Calculations on Lu2I3Cl3 [R32] with r2SCAN+rVV10, from the elastic constants yield a polycrystalline longitudinal sound velocity of 1.67 km/s, a S-wave velocity VS of the polycrystalline aggregate of 0.84 km/s and a Debye temperature (TD) derived from the elastic tensor of 76 K. With DFT-HSE06, we obtain for USb2O6 [C2/m] a calculated VBM–CBM gap of 2.60 eV. Calculations on Y3Pd [Pnma] with DFT-r2SCAN yield a volume per atom of 28.2 Å³ per atom. Calculations on BaCu2S2 [I4/mmm] (+3% biaxial strain in the (001) plane) with DFT-PBEsol yield a frequency of the lowest Γ-point optical mode (negative values denote imaginary frequencies) of 69.39 cm⁻¹. Calculations on orthorhombic silicon(IV) sulfide ((100) plane strained biaxially by -1.2%) with PBEsol on HSE06 bands with spin–orbit coupling yield a directionally averaged electron mobility at 300 K of 77.20 cm²/(V s), a mean mobility of electrons parallel to the strained plane at T = 300 K of 69.64 cm²/(V s), a μe,⊥(300 K) along the strain-plane normal of 92.31 cm²/(V s), a directionally averaged hole mobility at 300 K of 28.71 cm²/(V s), a hole mobility at 300 K averaged over directions in the strained plane of 24.27 cm²/(V s) and a μh,⊥ (⊥ to strained plane, T = 300 K) of 37.59 cm²/(V s). With PBEsol, Reuss's bound at 300 K, we obtain for ScRu2Si2 [I4/mmm] a BR (300 K, PBEsol) of 170 GPa. Calculations on TiWMoNi [F-43m, #216] with DFT-PBEsol yield an electrical resistivity at 300 K of 48.3 μΩ-cm. Calculations on SrCu2As4 [Fddd, #70] with DFT-r2SCAN yield a ρ_calc of 5.66 g cm⁻³, a cohesion energy of 3.41 eV/atom and a N(EF) of 0.23 per eV per atom. With rev-vdW-DF2, we obtain for a sheet of AgBiPCl [R3m] (3 layers) an energy of cleavage of 1.15 J/m². With DFT-PBEsol, we obtain for Ca2PI [R-3m, #166] ((11-20) plane strained biaxially by -0.8%) a unit cell dimension a of 4.227 angstrom, a unit cell dimension c of 21.81 angstrom, a ρ_calc of 3.491 g cm⁻³, an avg. NN distance rNN of 2.933 angstrom, a minimum distance from Ca to its nearest neighbors of 2.809 angstrom and a maximum distance from Ca to its first-shell neighbors of 2.823 angstrom. Experiment gives unstrained Ca2PI (R-3m) a = 4.31 Å. Calculations on AuAg2Sb [P-3m1] with PBEsol+D3(BJ) yield a volume per atom of 18.4 Å³ per atom. Calculations on CaMg2As2 [P-3m1, #164] (P = 4 GPa) with LAK yield a volume per atom of 22.1 Å³ per atom. In experiments on CaMg2As2 (P-3m1) at ambient pressure, the volume is 23.26 Å³/atom (diffraction). With DFT-r2SCAN, we obtain for PaP [Fm-3m] a calculated VBM–CBM gap of 0.00 eV. With DFT (LDA), we obtain for Hf6NiSb2 [P-62m, #189] a volume per atom of 19.5 Å³ per atom. With DFT-r2SCAN, we obtain for Mg6SbPN2 [I4/mmm] a volume per atom of 15.4 Å³ per atom. Calculations on Bi3TeI [R3m, #160] with r2SCAN+rVV10 yield a volume per atom of 37.6 Å³ per atom. With DFT-PBEsol, we obtain for wurtzite zinc monoxide ((0001) plane strained biaxially by -0.5%) a C33 of 225.8 GPa, a C44 of 34.31 GPa, a strain energy of 0.619 meV/atom, a mean biaxial stress (tension positive) of -1.024 GPa, an isotropic Poisson ratio (VRH) of 0.380 and a longitudinal sound velocity vl (polycrystalline) of 5.925 km/s. When unstrained ZnO (P63mc) is measured, the Poisson's ratio is 0.358 (single crystal). When unstrained ZnO (hexagonal, P63mc) is measured, the C33 is 217 GPa. When unstrained ZnO (wurtzite, P63mc) is measured, the C44 is 44.3 GPa. When unstrained ZnO (zincite, P63mc) is measured, the longitudinal speed of sound is 6.4 km/s. With GFN1-xTB (tight binding), we obtain for moissanite-6H (carborundum) ((11-20) plane strained biaxially by +0.8%) a strain energy of 2.021 meV/atom and a mean biaxial stress (tension positive) of 3.554 GPa. Calculations on a (110)-oriented surface of cubic caesium iodide (16.5 Å thick) with revPBE+D3 (remark: doubtful: it includes the strain energy of another functional's geometry) yield an E_surf of 0.25 J/m². Calculations on WMoBSi [P3m1, #156] with PET-MAD-S 1.6 (machine-learned potential) yield a K0 of 236 GPa. Calculations on a neutral Ge-on-Si antisite (next to 4 Si) in GeSi3 [Amm2] (under +0.75% of biaxial strain in the (11-20) plane, 32-atom cell) with SCAN yield a calculated largest gap near EF of 0.460 eV and a calculated gap between the highest occupied and lowest unoccupied levels of 0.460 eV. With DFT-PBEsol, we obtain for MgHgS2 [P-4m2] (-3% uniaxial strain along [001]) a volume per atom of 23.7 Å³ per atom. Calculations on scheelite-type BaWO4 [I41/a] with DFT (LDA) yield a volume per atom of 15.8 Å³ per atom. With DFT-r2SCAN, we obtain for TlCuMgSe2 [I-4m2, #119] a volume per atom of 23.7 Å³ per atom. With r2SCAN+rVV10, we obtain for ordered AsSe3S3 [R32, #155] (remark: the crystal is unstable) an energy release (−ΔE) on reactive uptake of O2 of 4.87 eV per molecule. Calculations on fluorite-type niobium dihydride with isotropic Eliashberg theory in r2SCAN yield an isotropic Eliashberg Tc of 1.0 K. With r2SCAN+rVV10, we obtain for K2Ga3Se4 [P-6m2, #187] a volume per atom of 27.3 Å³ per atom. Calculations on CoMnS2 [P-4m2] with r2SCAN+rVV10 (remark: the magnetic order is undecided) yield a highest magnetic moment on any atom of 4.04 μ_B, a Js of 0.30 T, an unsigned degree of spin polarisation at EF of 100 % and a ferromagnetic stabilization energy relative to the lowest competing magnetic order of -243 meV per magnetic atom. With GLLB-SC, we obtain for rocksalt strontium monoselenide [Fm-3m, #225] (P = 4 GPa) a calculated VBM–CBM gap of 3.96 eV. In experiments on SrSe (NaCl type, Fm-3m) at ambient pressure, the band gap is 3.81 eV (single crystal, 2 K, indirect, X conduction band to Gamma valence band). Calculations on Bi3Se4 [R-3m, #166] with r2SCAN+rVV10 yield a magnetic moment of 0.00 μB/atom. Calculations on MgHgMoO4 [F-43m, #216] with DFT-r2SCAN yield a ρ_calc of 4.08 g cm⁻³, an energy above the convex hull of competing phases of 77 meV/atom and a cohesion energy of 4.80 eV/atom. Calculations on zirconium(IV) molybdate [P-3m1, #164] with r2SCAN+rVV10 yield a volume per atom of 15.3 Å³ per atom. As measured, ZrMo2O8 (C2/c) has a volume of 13.00 Å³/atom (diffraction).